Calculated properties

Compound; Space group; Case; experiment; Functional; Remark; Computed energy gap [eV]
LiBC (lithium borocarbide); P63/mmc, hexagonal; -; -; HSE06; -; 1.60
LiBO2 (lithium metaborate); P41212, tetragonal; -; LiBO2 (P21/c): optical gap 7.56 eV (vacuum-UV transmission cutoff); HSE06; -; 9.61
Sr2ScO3Cl; P4/nmm; -; -; DD-r²SCANH with spin-orbit coupling; -; 6.86
zincblende gallium phosphide; -; (001) biaxial strain, ε = -1.5%; unstrained GaP (zincblende, F-43m): band gap 2.3 eV (300 K); GW (G₀W₀@PBEsol); -; 1.89
Na2ThF6; P321; -; -; HSE06; -; 9.07
SbAsO3; P21, monoclinic; -; -; HSE06; -; 4.29
TaNbO2N2; P21; -; -; r²SCANh; -; 2.82
PtRuZrSi2; I-4m2, tetragonal; at the lattice parameters of ZrRuNiSi2; -; r²SCAN; -; 0.00
MnLiAs; P4/nmm, tetragonal; -; -; HSE06; -; 1.38
Hf2ZrTiO8; P2; -; -; PBEsol; -; 2.99
Pd2La2O5; P42/m, tetragonal; -; -; r²SCANh; -; 2.41
Be3Pr4Si3B6; Amm2, orthorhombic; -; -; PBE; 4f levels left out; 0.00